Simulation summary

| Compound | Symmetry | System | Method | Remark | Result | experiment |
|---|---|---|---|---|---|---|
| cubic NO2 | Im-3 | - | BEEF-vdW | - | Poisson's ratio from the Hill-averaged bulk and shear moduli 0.270 | - |
| MgZr4N5 | No. 87 | - | LDA | doubtful: it includes the strain energy of another functional's geometry | formation energy -2.25 eV/atom | - |
| Y2Pd3AuSi4 | P-4m2 | - | r2SCAN | - | calculated electronic band gap E_g with SOC included 0.00 eV | - |
| Se3S2 | No. 9 | - | r2SCAN+rVV10 and r2SCAN | - | C44 2.7 GPa; C55 2.9 GPa; C66 3.9 GPa; C15 0.4 GPa; C25 1.6 GPa; C35 -0.1 GPa | - |
| zinc-blende MnSe | F-43m | - | r2SCAN | - | shear modulus 14.9 GPa; modulus of elasticity 40.8 GPa; Poisson's ratio 0.37; ρ 4.46 g/cm3; B 52.0 GPa; universal anisotropy 0.79 | MnSe (Fm-3m): density = 5.59 g/cm³ |
| Ta3Nb2Mo | Cmmm | - | TM | - | mean atomic volume 17.4 Å^3/atom | - |
| Ag2SO3 | No. 14 | point defect Cd_Ag, site multiplicity 4, Wyckoff letter e, coordinates 0.37 0.11 0.56 | r2SCAN with HSE06 band edges | - | ZPL for capture of a valence-band hole (initial charge state 0) 2.31 eV; d_FC (hole capture, initial charge state 0) 0.75 eV; average phonon energy for hole capture in charge state 0 31 meV; Huang–Rhys factor (lower bound) for hole capture in the 0 charge state 24.4; classical nonradiative hole-trapping barrier (defect charge 0 before capture) 0.81 eV; photoluminescence peak energy for radiative recombination of a valence-band hole with the defect in charge state 0 1.56 eV | - |
| W3MoSe4Te4 | No. 6 | point defect Br_Te (site 3 of 4), x_Br = 25% | r2SCAN+D3(BJ) | - | a 6.052 angstrom; lattice parameter b 3.389 angstrom; c-axis length 13.73 angstrom; average bond length at the dopant site (3 nearest neighbors) 2.609 angstrom; relative change in volume per atom -2.414 % | - |
| YFe2GaC | No. 63 | u: 4.9, j: 0.64, double counting: fixed, bands: pbesol, kelvin: 600 | PBEsol+DMFT at 600 K with U = 4.9 eV, J = 0.64 eV and a fixed double counting | - | magnetic-ion character at the poorer band edge in DMFT, set to 0 if gapless or if a wide band determines the gap 0.00 % | - |
| CsVMo2O8 | P-3m1 | - | r2SCAN+U | - | nearest-neighbour Mo–O distance 1.72 angstrom; nearest-neighbour V–O distance 1.98 angstrom; nearest-neighbour Cs–O distance 3.28 angstrom | - |
| Tl2Ni2O5 | P4/mmm | - | r2SCAN+U | - | nearest-neighbour Ni–O distance 1.93 angstrom; nearest-neighbour Tl–O distance 2.38 angstrom | - |
| BaCuZn3 | Cmcm | - | r2SCAN | - | real part of the relative permittivity at 633 nm -9.3; imaginary part of the dielectric function at 633 nm 18 | - |
| Ba2PdBi5 | I4mm | - | r2SCAN+rVV10 | - | number of electrons in occupied 5p states per Ba atom 6.0; occupied Ba 5p band center relative to the Fermi level -13.83 eV; number of electrons in occupied 4d states per Pd atom 9.4; occupied Pd 4d band center relative to the Fermi level -3.04 eV; number of electrons in occupied 6s states per Bi atom 1.9; occupied Bi 6s band center relative to the Fermi level -10.76 eV | - |
| LuCuO2 | No. 166 | 300 K | r2SCAN | - | κ_ph 20 W m-1 K-1; k_L (no isotope scattering) 20 W m-1 K-1; lattice thermal conductivity at a grain size of 100 nm 9.0 W m-1 K-1; lattice thermal diffusivity 8.6 mm²/s; C_V 2.33 MJ/(m³ K); anharmonic linewidth/frequency (heat-capacity-weighted, %) 1.5 | - |
| SnGeS2 | No. 31 | - | r2SCAN+rVV10 | - | mean atoms-in-molecules (AIM) basin volume for Sn 21.9 Å^3; mean atoms-in-molecules (AIM) basin volume for Ge 18.7 Å^3; mean atoms-in-molecules (AIM) basin volume for S 25.1 Å^3 | - |
| 6H-BaRuO3 | No. 194 | - | r2SCAN+DMFT at 600 K with no U on the anions, paramagnetic, from the conductivity under 0.5 eV | - | DMFT plasma frequency from the optical conductivity below 0.5 eV 3.08 eV | - |
| orthorhombic perovskite NaZnF3 | - | - | r2SCAN | - | formation energy -2.77 eV/atom | formation enthalpy = -1344 kJ/mol, or -2.785 eV/atom (powder, 298 K, solution calorimetry in nitric acid) |
| CrSiTe3 | R-3 | - | r2SCAN+rVV10 and PBEsol+U | - | high-frequency dielectric constant 15.2; ε_ion 0.97; real part of the refractive index 3.90; birefringence 0.938; reflectance R (hν < E_g) 0.350; electronic polarisability 27.5 Å³ per formula unit | - |
| Sr2Hf3O8 | C2/m | - | r2SCAN | - | Pugh's ratio B/G 2.33; P-wave velocity V_P 5.15 km s⁻¹; shear wave velocity 2.69 km s⁻¹; Debye-averaged speed of sound 3.01 km s⁻¹; Debye temperature (Θ_D) 362 K; minimal lattice thermal conductivity (k_min) 0.96 W m-1 K-1 | - |
| NaRa2O6Br | No. 225 | same cell size and shape as NaRa2O6I | HSE06 | - | calculated E_g (direct) 2.679 eV | - |
| B4P2AsSb | No. 38 | pressurized to 2.5 GPa | r2SCAN | - | longest Sb bond length in the first coordination shell 2.185 angstrom; volume strain ε_V -1.692 % | - |
| ZrS2 | R-3m | - | r2SCAN+rVV10 | - | root-mean-square displacement of Zr along one axis at 0 K 0.043 angstrom; root-mean-square displacement of S along one axis at 0 K 0.051 angstrom | - |
| Ba2LaNbO6 | No. 12 | - | r2SCAN | - | mean separation ⟨d⟩ between barium and its 5 closest neighbors 2.781 angstrom | - |
| AgAlTe2 | I-42d | Al vacancy, in the growth that favours it most | r2SCAN+rVV10 with HSE06 band edges | - | ΔE_f(q = +3) with the Fermi energy at the VBM 2.31 eV; ΔE_f(q = +2) with the Fermi energy at the VBM 2.26 eV; ΔE_f(q = +1) with the Fermi energy at the VBM 2.31 eV; ΔE_f(q = 0) with the Fermi energy at the VBM 1.83 eV; ΔE_f(q = -1) with the Fermi energy at the VBM 2.24 eV; ΔE_f(q = -2) with the Fermi energy at the VBM 3.12 eV | - |
| Li2(BH4)(NH2) | No. 148 | - | r2SCAN shifted to the HSE06 gap | - | n_∞ 1.53; high-frequency dielectric constant 2.34; n at 589 nm 1.55; Δn (long-wavelength limit) 0.004; double refraction for 589 nm light 0.004; reciprocal dispersive power 49 | - |
| Na2Zn(PO4)(OH) | No. 14 | - | r2SCAN | - | shear modulus 24.9 GPa; modulus of elasticity 65.2 GPa; Poisson's ratio 0.31; ρ 3.16 g/cm3; B 56.3 GPa; universal anisotropy 0.23 | - |
| TaPd | No. 129 | - | SevenNet-0 (machine-learned potential) | - | mean atomic volume 16.8 Å^3/atom | - |
| half-Heusler ZrIrAs | - | - | r2SCAN | - | formation energy -1.07 eV/atom | - |
| CaNa2SiSTe3 | No. 8 | - | PET-OMat-S (machine-learned potential) | - | formation energy -0.91 eV/atom | - |
| P-4m2 AlInAs2(001) [zincblende (100)]/Fm-3m NiO(100) | - | - | r2SCAN+rVV10 | - | interfacial work of separation 1.00 J m-2; shortest film–substrate distance 2.22 angstrom; interface dipole 0.34 eV | - |
| IrSn contact to GaP(001) | - | - | r2SCAN | - | interfacial energy γ 0.74 J m-2 | - |
| Gd2W2O9 | No. 14 | - | r2SCAN | - | mean net atomic charge of Gd from Bader analysis 2.26 e; mean net atomic charge of W from Bader analysis 3.11 e; mean net atomic charge of O from Bader analysis -1.19 e | - |